monoclinic RuSi in No. 14; DFT-HSE06; calculated band-gap energy: 0.00 eV; vs experimental value: RuSi (P213): band gap = 0.26 eV (electrical transport)
cubic Si in No. 206; DFT-r2SCAN; highest phonon frequency ω_max: 474 cm^-1; mean vibrational frequency: 314 cm^-1; ΘD from the first moment of the phonon DOS: 602 K; maximum phonon gap: 0 cm^-1; ZPE: 58.3 meV atom⁻¹; constant-volume specific heat (Cv, 298 K): 0.721 J g⁻¹ K⁻¹; vs experimental value: Debye temperature = 517 K (polycrystal, calorimetric, low-temperature heat capacity)
tetragonal TlScSe₄ in No. 125; r²SCAN+rVV10; DOS-weighted average of E − E_VBM over occupied Se 4p states: -3.66 eV
thortveitite (Sc₂Si₂O₇) in No. 12, at 2.5 gigapascals; DFT-PBEsol; calculated band-gap energy: 4.46 eV
TaAsSe in Pbcm; DFT-PBEsol; lowest ω_opt(Γ) (< 0 if imaginary): 67.52 cm^-1
orthorhombic Ta₃ZrC₄ in No. 47; r²SCAN+SOC; volume per atom: 11.5 Å^3/atom
tetragonal Pd₆AuBi in No. 123; DFT-r2SCAN; mean Bader charge on palladium atoms: -0.09 e; mean Bader charge on gold atoms: -0.18 e; mean Bader charge on bismuth atoms: 0.75 e
hexagonal Nb₂Co₃Ga in No. 194; DFT-r2SCAN; largest atom-resolved magnetic moment: 1.90 Bohr magnetons; saturation magnetisation μ_0M_s: 0.91 T; magnitude of the spin polarisation of the Fermi-level density of states: 10 %; FM stabilisation energy against the most favourable competing order: 36 meV per magnetic atom
monoclinic Cd₂Zn₂Te₃Se in No. 5, valence-band holes; r²SCAN+SOC; peak thermoelectric power factor per relaxation time at 300 K: 5.6 ×10¹⁰ W/(m K² s); peak thermoelectric power factor per relaxation time at 600 K: 17 ×10¹⁰ W/(m K² s); peak thermoelectric power factor per relaxation time at 900 K: 32 ×10¹⁰ W/(m K² s)
face-centered cubic Ag (111) grown on trigonal Ho₂O₂Se (0001); r²SCAN+rVV10; shortest distance across the interface: 2.54 Å; interface dipole: 0.983 eV
brucite Mg(OH)2 in P-3m1; DFT-HSE06; calculated min. direct gap: 6.12 eV
tetragonal MgZr₂Cu₂ in No. 127; DFT-r2SCAN; ωp: 2.76 eV; Fermi-surface rms average of vF: 2.57 ×10⁵ m/s; resistivity–mean free path product (ρλ): 18.4 ×10⁻¹⁶ Ω m²; min. plasma freq.: 2.38 eV; maximum Drude plasma frequency: 3.40 eV; resistivity–mean free path product along the best axis: 13.2 ×10⁻¹⁶ Ω m²
trigonal Ca₃Cu₂Ge₂P₄ in No. 164; r²SCAN+rVV10; 3d-projected electron count per Cu site in the occupied bands: 9.8; band center ε_3d − EF of occupied Cu states: -3.88 eV; 4s-projected electron count per Ge site in the occupied bands: 1.8; band center ε_4s − EF of occupied Ge states: -8.09 eV; 4p-projected electron count per Ge site in the occupied bands: 2.2; 3p-projected electron count per P site in the occupied bands: 4.3
rhombohedral Mo₆SbS₈ in No. 148; DFT-r2SCAN; intensity reflection coefficient at 450 nm: 46 %; intensity reflection coefficient at 550 nm: 44 %; intensity reflection coefficient at 633 nm: 41 %; intensity reflection coefficient at 650 nm: 40 %
tetragonal CoIn₃ in No. 136, +2.25% strain applied along the [110] axis; DFT-r2SCAN; volume per atom: 20.7 Å^3/atom; vs experimental value: unstrained CoIn3 (P42/mnm): volume = 20.70 Å³/atom (diffraction)
orthorhombic BaAu₂GeS₄(0 0 1) slab in No. 20, terminated by half a layer of Ba, with S beneath, from the bulk band edges; DFT-HSE06; E_vac − E_VBM: 4.11 eV
orthorhombic BeB₂ON₂ in No. 36, temperature: 300, grain: 20; Boltzmann equation in the hybrid HSE06; mean phonon thermal conductivity at 300 K from Boltzmann transport with the HSE06 hybrid functional: 183.25 W/m-K; lattice thermal conductivity along the least conductive direction at 300 K (BTE, HSE06): 138.10 W/m-K; max-to-min anisotropy ratio of the phonon thermal conductivity at 300 K from HSE06 BTE calculations: 1.50; avg. phonon linewidth/frequency (300 K, BTE, HSE06): 0.17 %; HSE06 BTE fraction of phonon thermal conductivity arising from intermode tunneling at 300 K: 0.21 %; isotropically averaged κph for 20 nm grains at 300 K at the HSE06 level: 31.2 W/m-K
R-3 ZnTiO3(10-14) on Pnma YCrO3(100); r²SCAN+rVV10; ideal work of separation (W_sep): 2.20 J m-2; shortest distance across the interface: 1.93 Å; interface dipole: 0.58 eV
orthorhombic Y₃Si₅(0 3 1) slab in No. 43, Si-terminated, with 2 Si beneath and, on the other side, terminated by 2 Si, with 3 Y beneath; DFT-r2SCAN; average surface energy of the two slab faces: 1.06 J m-2; mean surface stress (fxx + fyy)/2 (tension positive): 1.0 N/m
PdCrGeO6 in P42nm; DFT-r2SCAN; energy above the convex hull: 33 meV atom⁻¹; cohesive energy: 4.63 eV/atom; D_calc: 6.18 g/cc
monoclinic HoMnSn₂ in No. 11, double counting: fixed, bands: pbesol, kelvin: 600; PBEsol+DMFT at 600 K with a fixed double counting (remark: 4f levels left out; 4f moments left out); relative DMFT spectral weight of the magnetic ions at the poorer gap edge (taken as 0 for no gap or a gap set by a wide band): 0.00 %; mean persistent Mn moment (DMFT): 3.16 Bohr magnetons
orthorhombic CoPt₃ in No. 44; DFT-r2SCAN; total magnetic moment per atom: 0.84 μB per atom; vs experimental value: Co0.25Pt0.75 (Pm-3m): saturation moment per atom = 0.7 μB
monoclinic GaRuO₄ in No. 13, double counting: following, bands: pbesol, kelvin: 600; PBEsol+DMFT at 600 K; relative DMFT spectral weight of the magnetic ions at the poorer gap edge (taken as 0 for no gap or a gap set by a wide band): 50 %
tetragonal MnNi₂Rh₅ in No. 139; DFT-r2SCAN; elastic tensor component C11: 335 GPa; elastic tensor component C12: 169 GPa; elastic tensor component C13: 176 GPa; elastic tensor component C33: 310 GPa; elastic tensor component C44: 154 GPa; elastic tensor component C66: 136 GPa
trigonal BaSrZn₂Sn₂(0001) slab in No. 164, terminated by half a layer of Ba, with ZnSn beneath; DFT-r2SCAN; E_vac − EF: 1.28 eV
trigonal Y₃Zn₂Ga(101̄0) slab in No. 164, 8.6 Å thick; DFT-r2SCAN; average nearest-neighbor distance ⟨dNN⟩: 2.934 Å; vertical distance between the film's topmost and bottommost nuclei: 6.932 Å; smallest interatomic separation: 2.925 Å
orthorhombic TiNb₂Mo₃ in No. 38; vdW-DF3-opt2; density of electronic states g(E) within roughly 0.2 eV on either side of the Fermi level: 0.993 states/eV per atom
triclinic RuPoBr₆ in No. 2; HSE06+D3; calculated band-gap energy: 1.18 eV
tetragonal YbRhIn₅ in No. 123; DFT-r2SCAN; (ρλ)_max (worst transport axis): 22.5 ×10⁻¹⁶ Ω m²
tetragonal Co₂RhGa₄ in No. 139; DFT-r2SCAN; Co-3d N(EF) per eV per Co atom: 0.64; Rh-4d N(EF) per eV per Rh atom: 0.28; Ga-4s N(EF) per eV per Ga atom: 0.024; Ga-4p N(EF) per eV per Ga atom: 0.20
trigonal K₂MgRuH₆ in No. 164; DFT-HSE06; calculated min. direct gap: 3.62 eV; calculated Eg^SOC: 3.53 eV
trigonal CsDySnBr₆ in No. 149; r²SCAN+rVV10 (remark: 4f levels left out); energy above the convex hull: 51 meV atom⁻¹; D_calc: 4.03 g/cc; ΔHf (incl. SOC): -1.666 eV/atom